Computed values

Crystal; Symmetry; System; Method; Remark; Result; measured
K2Er2HfSe6; C2/m, no. 12; -; r2SCAN+rVV10; -; "shortest Hf–Se bond length 2.69 Å; shortest Er–Se bond length 2.82 Å; shortest K–Se bond length 3.24 Å"; -
Tl2HfSi2O7; P2_1/m, no. 11; -; DFT-r2SCAN; -; "electron occupation of the 6s subshell per thallium atom 1.8; thallium 6s band centre (filled states only, valence band top at zero) -2.65 eV; electron occupation of the 6p subshell per thallium atom 0.5; thallium 6p band centre (filled states only, valence band top at zero) -2.79 eV; electron occupation of the 5d subshell per hafnium atom 1.7; hafnium 5d band centre (filled states only, valence band top at zero) -3.63 eV"; -
Ta8CN7; Fm-3m, no. 225; (311) surface plane, terminated by N (out of CN3), with half a layer of Ta, half a layer of N and 4 Ta beneath; DFT-r2SCAN; -; vacuum work function 3.8 eV; -
K2GeF6 (potassium germanium fluoride); P-3m1, no. 164; O atom occupying a F lattice site; DFT-HSE06; -; "(2+/+) CTL above the VBM 0.84 eV; (2+/+) CTL below the CBM 7.90 eV; (+/0) CTL above the VBM 1.96 eV; (+/0) CTL below the CBM 6.78 eV; (0/-) CTL above the VBM 4.83 eV; (0/-) CTL below the CBM 3.91 eV"; -
GdFe2Si2; I4/mmm, no. 139; -; DFT-r2SCAN; metallic, and in good metals electrons carry most of the heat; "ratio of bulk to shear moduli (K/G) 1.69; longitudinal sound velocity 5.74 km/s; shear wave velocity 3.30 km/s; vm 3.67 km/s; Debye temp. 435 K; minimum lattice contribution to the thermal conductivity 1.1 W m⁻¹ K⁻¹"; -
C2F3N; P21/c; at 1.5 GPa; B3LYP+SOC; -; theoretical smallest valence-to-conduction band gap at the same k-point 8.861 eV; -
TlHgO; C2/m; -; Slack's formula on r2SCAN's elastic constants; -; κ_lat at room temperature from Slack's equation 0.4 W m⁻¹ K⁻¹; -
HfPd8Al2; Immm, no. 71; -; HSEsol; -; near-Fermi-level density of states (DOS, window half-width ≈ 0.4 eV) 0.261 states/eV per atom; -
MnSb2F12; P-1, no. 2; (011) surface plane, F-terminated, with F and F beneath, from the bulk band edges; DFT-HSE06; -; surface electron affinity (EA) 5.6 eV; -
ordered ScTe0.5Se1.5; P1, no. 1; -1.5% biaxial strain parallel to (010); PET-OMat-S (machine-learned potential); -; volume per atom 26 Å³/atom; -
Pd9Ag2Sn; P4/mmm, no. 123; -; DFT-r2SCAN; -; "L* (CIELAB colour) 83; color coordinate a* 2; b* value 4; CIELAB chroma C* 4"; -
MoAl12; Im-3, no. 204; -; DFT-r2SCAN; -; "ω_max 380 1/cm; phonon band centre 237 1/cm; Debye temperature θD from the average phonon frequency 455 K; largest gap in the vibrational density of states (VDOS) 0 1/cm; energy of zero-point lattice vibrations 44.1 meV atom⁻¹; constant-volume specific heat (Cv, 298 K) 0.689 kJ/(kg K)"; -
rutile GeO2; P42/mnm; Ga on Ge's site next to Sb on Ge's site; DFT-r2SCAN; -; binding energy Eb (Ga_Ge′ + Sb_Ge^• -> (Ga_Ge-Sb_Ge)^×, positive means attraction) 0.43 eV; -
GeSbS3; R3m; -; SCAN+rVV10; -; volume per atom 22 Å³/atom; -
Hf6C3ON2; C2/m, no. 12; -; DFT-r2SCAN; -; "plasma energy ħω_p 5.06 eV; √⟨v_F²⟩ 7.37 ×10⁵ m/s; electrical resistivity times electron MFP 14.8 ×10⁻¹⁶ Ω m²; plasma frequency along the direction where it is lowest 4.21 eV; largest principal plasma frequency 5.97 eV; electrical resistivity times electron mean free path (ρ·λ) for transport along the best axis 11.2 ×10⁻¹⁶ Ω m²"; -
LuVO3; Pnma, no. 62; -; PBEsol+U; -; "high-frequency relative permittivity 6.15; ionic part of the relative permittivity 12.5; RI 2.48; refractive index anisotropy (Δn) 0.146; sub-gap reflectivity R 0.181; optical polarizability 8.16 Å³ per formula unit"; -
Ba4AgGe; C2/c, no. 15; (001) surface plane, 12.3 Å slab; rev-vdW-DF2; -; vacuum work function 2.5 eV; -
Nb4VZn; Amm2, no. 38; -; DFT-PBEsol; -; volume per atom 16 Å³/atom; -
γ-trigermanium tetranitride; -; under uniaxial strain of +1.5% in the [111] direction; DFT-r2SCAN; -; "min. optical phonon freq. at Γ (imag. as negative) 150.3 1/cm; direction-averaged optical dielectric constant 6.406; orientationally averaged refractive index in the long-wavelength limit 2.531; birefringence Δn (ne − no) 0.032"; unstrained Ge3N4 (Fd-3m): refractive index = 2.4 (Brillouin scattering combined with laser ultrasonics)
CsScMo2O8 (cesium scandium double molybdate); P-3m1, no. 164; vacant O site, site multiplicity 6, Wyckoff letter i, coordinates 0.17, 0.83, 0.35; DFT-HSE06; further charges may be stable; "(2+/+) CTL above the VBM 2.92 eV; (2+/+) CTL below the CBM 2.29 eV; (+/0) CTL above the VBM 4.32 eV; (+/0) CTL below the CBM 0.88 eV"; -
Ba2CaAlSn2; Ibam; -; DFT-r2SCAN; -; "absolute value of eQV_zz/h at the calcium nucleus 1.95 MHz; highest nuclear quadrupole resonance frequency of calcium 0.401 MHz; main component Vzz of the EFG tensor at Al 0.70 ×10²¹ V/m²; quadrupole asymmetry parameter for aluminum 0.36; absolute value of eQV_zz/h at the aluminum nucleus 2.48 MHz; highest nuclear quadrupole resonance frequency of aluminum 0.726 MHz"; -
NaInP2S6; Fdd2, no. 43; -; DFT-HSE06; -; "theoretical minimum vertical gap between the valence and conduction bands 3.46 eV; theoretical band gap with SOC 3.33 eV"; -
RuCuAl6; Fm-3m, no. 225; -; DFT-r2SCAN; -; "Voigt–Reuss–Hill shear modulus 39.34 GPa; polycrystalline Young's modulus (Hill) 107.5 GPa; C11 217.3 GPa; C12 92.82 GPa; C44 28.68 GPa; polycrystalline Poisson's ratio ν (Hill average) 0.367"; -
Zr10Si3Sb3; P-62m; -; DFT-r2SCAN; -; "imaginary part of the interband dielectric function at 3 eV 12; imaginary part of the interband dielectric function at 5 eV 11"; -